First-principles data

K$_{2}$MnU$_{3}$O$_{11}$ [R$\bar{3}$c, #167]; r2SCAN+U; Mn quadrupolar coupling magnitude 7.96 MHz; frequency of the uppermost Mn NQR line 2.39 MHz
TaRuRhZn (100) [F$\bar{4}$3m, #216], terminated by a half layer of TaZn, with RuRh beneath; DFT (r2SCAN); half the trace of the surface stress tensor (tensile positive) 3.6 N/m
Rb$_{2}$LiPuF$_{6}$ [Fm$\bar{3}$m, #225]; r2SCAN+U; magnitude of m$_{s}$(Pu) with SOC 4.20 μB; total spin magnetic moment with spin-orbit coupling 4.86 μB per formula unit
SiSe$_{2}$(110) on top of AgCuS(010); r2SCAN+rVV10 with HSE06 band edges; valence band step from AgCuS to SiSe$_{2}$ -1.01 eV; conduction band step from AgCuS to SiSe$_{2}$ 0.514 eV
Li$_{7}$TaO$_{6}$ [R3, #146], Mg substitutional on Li, 3a (0, 0, 0); r2SCAN with HSE06 band edges (remark: further charges may be stable); ZPL position for hole capture by a center of charge 0 4.69 eV; Franck–Condon shift for hole capture at charge 0 1.15 eV; mean energy of the phonons coupled to hole capture by a centre of charge 0 85 meV; lower-bound Huang-Rhys factor for capture of a hole by the defect with charge 0 13.5; classical activation energy for non-radiative capture of a hole by the defect with charge 0 2.73 eV; photoluminescence peak energy for radiative recombination of a valence-band hole with the defect in charge state 0 3.54 eV
Fe$_{3}$GaN [R$\bar{3}$m, #166]; DFT (r2SCAN); K$_{0}$ 163 GPa
TaMo$_{3}$ [P2$_{1}$/m, #11]; DFT (r2SCAN); main component V$_{zz}$ of the EFG tensor at Ta 0.88 ×10²¹ V/m²; EFG asymmetry parameter η at the Ta site 0.96; Ta quadrupolar coupling magnitude 67.7 MHz; frequency of the uppermost Ta NQR line 13.1 MHz
Mg$_{3}$ZnO$_{4}$ [Pm, #6]; DFT (r2SCAN) (remark: doubtful: it includes the strain energy of another functional's geometry); ΔE$_{mix}$ vs. R3m ZnO and R3m MgO -6.454 meV/atom
LiGdAuIn [F$\bar{4}$3m, #216]; DFT (r2SCAN); formation energy from the elements -0.69 eV per atom
TiFe$_{3}$C [Pm$\bar{3}$m, #221]; DFT (r2SCAN); saturation magnetization 0.36 T; P(E$_{F}$) -51 %
V$_{6}$Ga$_{2}$N [I4/mmm, #139]; DFT (r2SCAN); shear modulus G 82 GPa; elastic modulus 212 GPa
ZnIn$_{2}$P$_{2}$Te [P$\bar{3}$m1, #164]; r2SCAN+rVV10; formation energy from the elements -0.32 eV per atom
C$_{16}$H$_{14}$ClNO$_{4}$ [P$\bar{1}$, #2]; r2SCAN+rVV10; conduction-band density-of-states effective mass 8.2 m_e; effective density of states in the conduction band at 300 K 5.9e+20 cm⁻³; energy difference between the first and second conduction bands 0.22 eV; effective mass (holes) 17 m_e; hole DOS effective mass 12 m_e; hole effective density of states (Nv) at 300 K 1e+21 cm⁻³
TiGe [P$\bar{6}$m2, #187]; HISS (remark: without LO-TO splitting); top zone-centre optical mode 349 cm⁻¹
Fe$_{3}$C (triiron carbide) [P6$_{3}$22, #182], neutral C vacancy, cell size N$_{atoms}$ = 24; DFT (r2SCAN); density of states within about 0.4 eV of the Fermi energy 0.699 states/eV per atom; degree of spin polarisation around E$_{F}$ -51.31 %; net spin magnetisation per cell 44.29 μB; largest atomic spin magnetic moment 2.803 μB
La$_{2}$MoO$_{6}$ [C2/c, #15]; hybrid DFT (HSE06); calculated lowest direct bandgap 3.77 eV; calculated E$_{g}$ (with SOC) 3.72 eV; vs experiment: La2MoO6 (I-42m): band gap 3.65 eV (powder, absorption edge from reflection spectrum)
Li$_{3}$MnO$_{4}$ (lithium hypomanganate) [Pmn2$_{1}$, #31], for T = 300 K; r2SCAN+U; phononic part of the thermal conductivity for heat flow along the crystallographic a axis 15 W/m·K; lattice thermal conductivity κ$_{l}$ in the b direction 12 W/m·K; c-axis lattice thermal conductivity 19 W/m·K
CaB$_{2}$S$_{4}$ [Cc, #9]; DFT (r2SCAN); mean atomic volume 19.1 Å^3/atom
ZrTeBrI [R3m, #160]; HSE06+D3(BJ); calculated min. direct gap 1.141 eV; harmonic average of the effective mass of holes over crystal directions 0.697 m_e
amorphous Al75Hf25 oxide; r2SCAN+rVV10 (remark: a learned potential made the glass); dens. 5.107 g cm⁻³; Young's modulus E 156 GPa; average cation coordination 5.05; average bond length 1.904 Å; formation energy -3.36 eV per atom
Ba2MgIn3 [Cm]; DFT (r2SCAN); minimum In–In interatomic distance 3.02 Å; first-neighbor distance r(Mg–In) 3.02 Å; first-neighbor distance r(Ba–In) 3.56 Å
Mg13Co [C2/m]; DFT (r2SCAN); number of electrons per f.u. not assigned to any atom 1.21
CeHg$_{3}$Se$_{2}$F$_{6}$ [C2/m, #12]; r2SCAN+rVV10; ΔE$_{hull}$ 6 meV/atom; cohesive energy 3.67 eV per atom; crystallographic density D$_{x}$ 7.76 g cm⁻³; formation energy with SOC -2.225 eV per atom
Ca2ScPt7Ge3 [I-4m2]; DFT (r2SCAN); real part of the dielectric constant at a wavelength of 633 nm -1.3; optical dielectric constant (imaginary part, 633 nm) 24
single-layer ZrSe$_{3}$ contacted by NiTe$_{2}$; r2SCAN+rVV10 with HSE06 band edges (remark: this method failed a lab check: a barrier's change between two contacts, against spectra); electron Schottky barrier 0.469 eV; hole Schottky barrier 0.755 eV
Cd3Hg2Te5 [Cm], neutral Cd interstitial, 30-atom cell, from the pure elements; DFT (r2SCAN); formation energy 0.65 eV
Cs$_{2}$CrIF$_{6}$ [I4/mmm, #139]; r2SCAN+U; ΔE$_{hull}$ 119 meV/atom; crystallographic density D$_{x}$ 4.38 g cm⁻³; formation energy with SOC -2.591 eV per atom
Mg$_{3}$N$_{2}$ (trimagnesium dinitride) [R$\bar{3}$c, #167], uniaxial strain ε = +1% along [0001]; DFT (r2SCAN) (remark: without LO-TO splitting); top zone-centre optical mode 568 cm⁻¹
IrPd$_{3}$Pt$_{12}$ [P4/mmm, #123], 193Ir Mössbauer spectrum; DFT (r2SCAN); Ir Mössbauer shift δ (w.r.t. Ir metal) -0.68 mm/s
Ta$_{4}$Ni$_{2}$C [Fd$\bar{3}$m, #227]; DFT (r2SCAN); ⟨V$_{Bader}$⟩(Ta) 14.7 Å³; ⟨V$_{Bader}$⟩(Ni) 14.1 Å³; ⟨V$_{Bader}$⟩(C) 11.0 Å³
monoclinic zinc metasilicate pyroxene; r2SCAN+rVV10 (remark: no self-trapped carrier was found); self-trapping energy E$_{ST}$ for electrons 0.00 eV
BiSb3Se6 [P21/m]; hybrid DFT (HSE06); calculated band-gap energy 0.83 eV